Crystal; Symmetry; Functional; V/N [Å3/atom]; experimental value
rhombohedral BaBiO₃; R3̄, rhombohedral; optB88-vdW; 17; volume 16.52 Å³/atom (diffraction)
C₁₂H₁₈Dy₂N₂NiO₂₀; P1̄, triclinic; r2SCAN+U+rVV10; 10; -
La₂AlInO₆; R3̄, rhombohedral; SevenNet-0 (machine-learned potential); 13; -
Ba3NiO4; R-3c; PBEsol; 18; -